compound	space group	system	method	remark	result	measured
monoclinic TiSnCl6	C2/m, #12	-	r2SCAN+rVV10	-	formation enthalpy -1.60 eV/atom	-
monoclinic LaAg2TeO6	P21/c, #14	-	DFT (r2SCAN)	-	formation enthalpy -1.44 eV/atom	-
triclinic C16H19ClFN	P-1, #2	-	hybrid DFT (HSE06)	-	calculated minimum vertical gap between the valence and conduction bands 5.10 eV; calculated band gap including spin-orbit coupling 5.10 eV	-
tetragonal MgInCrO4	P4122, #91	-	hybrid DFT (HSE06)	-	calculated band gap 3.41 eV	-
orthorhombic CoSbS3	Pnma, #62	-	DFT (r2SCAN)	-	average on-site force constant of Co 229 N/m; average on-site force constant of Sb 123 N/m; average on-site force constant of S 142 N/m	-
orthorhombic yttrium orthocobaltite	-	Co self-interstitial (Co_i), chemical potentials set by the host's decomposition products	r2SCAN with HSE06 band edges	further charges may be stable	energy of formation for net charge +1 with the electron chemical potential at the VBM 3.24 eV	-
monoclinic dineptunium pentoxide	P2/c, #13	-	r2SCAN+U	-	neptunium 6d occupation number per atom 1.5; mean energy of the filled neptunium 6d states measured from the valence band edge -4.02 eV; neptunium 5f occupation number per atom 3.7; mean energy of the filled neptunium 5f states measured from the valence band edge -1.57 eV; oxygen 2p occupation number per atom 4.5; mean energy of the filled oxygen 2p states measured from the valence band edge -3.26 eV	-
ZrGa2-type TiAl2	-	Fe at the Al position (Fe_Al) (site 3 of 3), sublattice concentration 1/24	DFT-PBEsol	-	electronic density of states near the Fermi level (within about 0.4 eV) 0.559 states/eV per atom; spin polarization around the Fermi energy -2.85 %; net spin magnetic moment per cell 1.788 μB; largest local magnetic moment (spin contribution) 1.788 μB	-
orthorhombic Ti2Ge3	Cmce, #64	-	DFT (r2SCAN)	metallic, and in good metals electrons carry most of the heat	Pugh's ductility index (B/G) 1.95; longitudinal speed of sound 5.62 km/s; transverse speed of sound 3.10 km/s; mean sound velocity vm 3.46 km/s; Debye temperature 402 K; glass limit of κ_lat 1.0 W/m-K	-
monoclinic Ru7Al3	C2/m, #12	at 8 GPa	DFT-PBEsol	-	electronic density of states near the Fermi level (within about 0.2 eV) 0.745 states/eV per atom	-
orthorhombic TiZn5	Cmmm, #65	-	DFT (r2SCAN)	-	elastic constant C44 62.0 GPa; elastic constant C55 58.1 GPa; elastic constant C66 79.2 GPa	-
monoclinic Sr2ZnBiP	P21/m, #11	-	r2SCAN+rVV10	-	hull distance 3 meV/atom; energy of cohesion 3.32 eV/atom; ρ 5.22 g/cm³; E_form (SOC) -0.977 eV/atom	-
amorphous Al2O3	-	As on O's site, mean over sites	DFT (r2SCAN)	the same calculation in HSE06 failed its lab check; a learned potential made the glass	(1+/0) charge transition level above the VBM 2.11 eV; (0/1−) charge transition level above the VBM 2.45 eV; (1+/1−) charge transition level above the VBM 2.28 eV	-
Fr2NaMoCl6	Fm-3m	-	r2SCAN+U+rVV10	-	⟨q_Bader⟩(Fr) 0.88 e; ⟨q_Bader⟩(Na) 0.89 e; ⟨q_Bader⟩(Mo) 1.77 e; ⟨q_Bader⟩(Cl) -0.74 e	-
monoclinic Mn2Ti3SnO12	P21, #4	-	r2SCAN+U	-	B0 223 GPa	-
trigonal dibismuth triselenide	P-3m1, #164	temperature: 300 K	r2SCAN+rVV10	-	κph ∥ a 2.9 W/m-K; b-direction phonon thermal conductivity kph 2.9 W/m-K; κ_lat (c axis) 0.74 W/m-K	Bi2Se3 (R-3m): thermal conductivity 2.39 W/(m K) (in the basal plane, 300 K, less the electrons' part, lattice part), thermal conductivity 2.4 W/(m K) (298 K)